Calculated properties

Crystal; Symmetry; System; expt.; Method; Remark; Result
Ba2Mn2S5; P4/mmm; -; -; r²SCAN; -; magnetic moment per atom 0.00 Bohr magnetons per atom
CuMoO4; #2; -; -; r2SCAN shifted to the HSE06 gap; -; "principal refractive index at 589 nm (34° from a) 2.17; refractive index at 42° from [001] at a wavelength of 589 nm 2.36; real part of the refractive index at 589 nm with the electric field 25° off the b axis 2.60"
CdSTe4Zn4; #44; -; -; HSE; -; "optical dielectric constant 6.94; refr. index 2.63; linear birefringence 0.022; sub-bandgap reflectance 0.202; optical polarizability 43.4 Å³ per formula unit"
Cs2O4RbV; #11; -; -; r²SCAN; -; average electron effective mass 2.20 mₑ
InSb3Te6; #11; -; -; HSE; -; calculated E_g 0.34 eV
Cd in place of Ga or In at the interface of In0.25Ga0.75N on GaN(0001); -; 2.85×10¹⁴ per cm²; -; HSE; a nearly equal site gives another shift; "ΔE (substituting for Ga in bulk GaN, relative to the main interface site) 0.21 eV; impurity energy on the Ga sublattice in the first atomic plane of GaN, referenced to the principal interfacial site 0.01 eV; ΔE (substituting for In in In0.25Ga0.75N atomic layer 2, relative to the main interface site) 0.00 eV; ΔE (substituting for In in bulk In0.25Ga0.75N, relative to the main interface site) -0.05 eV"
Rb2S3Te; #14; -; -; r2SCAN+rVV10; -; "distance between the nearest tellurium and sulfur atoms 2.35 Å; distance between the nearest rubidium and sulfur atoms 3.27 Å"
Ag7Al4Co2Ge2Ni3; #123; -; -; r²SCAN; the magnetic order is undecided; magnetic moment per atom 0.09 Bohr magnetons per atom
Ga5InMg8; #82; -; -; r²SCAN; -; "R at λ = 450 nm 82 %; R at λ = 550 nm 83 %; R at λ = 633 nm 83 %; R at λ = 650 nm 83 %"
AlNb3Ti4; #123; -; -; r²SCAN; -; "small-sphere absorption in water over the 400–700 nm range 15 μm²/μm³; small-sphere absorption in water over the 700–1350 nm range 3.5 μm²/μm³"
Cl5Sb; #14; P = 4 GPa; -; r2SCAN+D3(BJ); doubtful: two programs disagree under rVV10; hole conductivity effective mass (directional harmonic mean) 2.072 mₑ
O7V2Y2; #2; (010) surface plane, outermost layer O, subsurface YO; -; r2SCAN+U; -; calculated E_gap at the surface 0.77 eV
Ge6TaTi2; #21; -; -; r²SCAN; -; "Ti 3d projected DOS at the Fermi level (states/eV per Ti atom) 0.71; Ta 5d projected DOS at the Fermi level (states/eV per Ta atom) 0.48; Ge 4s projected DOS at the Fermi level (states/eV per Ge atom) 0.017; Ge 4p projected DOS at the Fermi level (states/eV per Ge atom) 0.12"
Ga2HfPd9; #123; -; -; r²SCAN; -; "mean atoms-in-molecules (AIM) charge on Hf 1.87 e; mean atoms-in-molecules (AIM) charge on Pd -0.35 e; mean atoms-in-molecules (AIM) charge on Ga 0.66 e"
AsZn; #61; calculated at 300 K; thermal conductivity 2 W/(m K) (295 K, total conductivity measured at 2-400 K); r²SCAN; -; "κ_L,a 2.9 W/(m K); phonon thermal conductivity along b 3.5 W/(m K); LTC along the c-axis 3.5 W/(m K)"
GeO6SnV; #102; calculated at 300 K; -; r2SCAN+U; -; "κ_L,a 15 W/(m K); phonon thermal conductivity along b 15 W/(m K); LTC along the c-axis 18 W/(m K)"